Al₃AuCu₂Zr₃ (P6̄2m) was studied in PBEsol, where its heat of formation equals -0.5 eV/atom. Rb3KF4 (Pm-3m) was studied in r2SCAN, where its energy offset between the first and second valence bands equals 0.00 eV. Within r2SCAN+rVV10, the (311̄) Cl₈Mg₃Tl₂ surface (C2/m) is found to have a surface energy per unit area of 0.2 J/m². Within r2SCAN + spin-orbit coupling, MoSe₂Te₂W (P3m1) is found to have a conduction band spin-splitting energy of 18 meV. K₃MoO₉Ta₂ (C2/m) was studied in r2SCAN+U, where its magnetic moment equals 0.0 μB/atom. Within r2SCAN, HfZrO4 (P4/nbm) is found to have a modulus of the zirconium nuclear quadrupole coupling e²Qq/h of 30.1 MHz, a frequency of the uppermost Zr NQR line of 9.03 MHz, an electric field gradient V_zz at O of -1.42 ×10²¹ V/m², an oxygen electric field gradient (EFG) asymmetry parameter of 0.45, a modulus of the oxygen nuclear quadrupole coupling e²Qq/h of 0.877 MHz and a frequency of the uppermost O NQR line of 0.254 MHz. Within r2SCAN+rVV10, a-Sb₂₄Ge₆Se₇₀ (remark: a learned potential made the glass; this method failed its lab check; its conductivities tend to be low) is found to have an Allen-Feldman thermal conductivity at 600 K of 0.148 W/(m K). Within HSE06, CdGeP₂ (P4̄m2) (with the lattice vectors of CdSnP₂) is found to have a calculated bandgap energy of 0.0 eV. When unstrained CdGeP2 (I-42d) is measured, the band gap is 1.8 eV. Within r2SCAN+rVV10, Ga4AlSb5 (Imm2) is found to have a lattice thermal conductivity κ_a at 300 K from r2SCAN BTE calculations of 35.52 W/(m K), a lattice thermal cond. κ_latt ∥ b (T = 300 K, r2SCAN, Boltzmann eq.) of 28.55 W/(m K), a lattice contribution to the c-axis thermal conductivity at 300 K from Boltzmann transport theory at the r2SCAN level of 32.20 W/(m K), a MFP below which phonons contribute 50% of κ_lat at 300 K (r²SCAN, BTE) of 806.7 nm, a mean κ_lat at 300 K with no phonon–isotope scattering (r2SCAN phonon BTE) of 32.73 W/(m K) and a 4-phonon to total scattering rate ratio for heat-carrying modes (phonon BTE, r2SCAN, 300 K) of 22.1 %. Within HSE06, Al₃CuLu₂ (Cm) is found to have a lowest zone-centre optic mode frequency (negative when imaginary) of 61.73 cm^-1. C₃Si₂Zr (Imm2) ([010] axis strained by +3%, remaining dimensions unchanged) was studied in PET-OMAD-S (machine-learned potential) (remark: without LO-TO splitting), where its maximum zone-center phonon frequency (no LO-TO splitting) equals 738 cm^-1. Within r2SCAN, PSbTiZr (P3̄m1) is found to have a heat of formation of -1.1 eV/atom. Within PBEsol, K2NiF4-type La₂NiO₄ (uniaxial strain ∥ [001]: +4.5%) (remark: not the ground state; doubtful) is found to have an axial stress under uniaxial loading (tensile positive) of 5.446 GPa. Within r2SCAN+rVV10, R-3m Al4C3(0001) on Fd-3m MgRh2O4(111) is found to have a work of separation W_sep of 2.93 J/m², a smallest cross-interface atomic separation of 1.83 Å and an interface dipole potential of 1.41 eV. Within HSE06, ClSSi (P1̄) is found to have a calculated bandgap energy of 3.4 eV. Ca5P3 (P63/mcm) was studied in r2SCAN, where its average volume per atom equals 25 Å3/atom.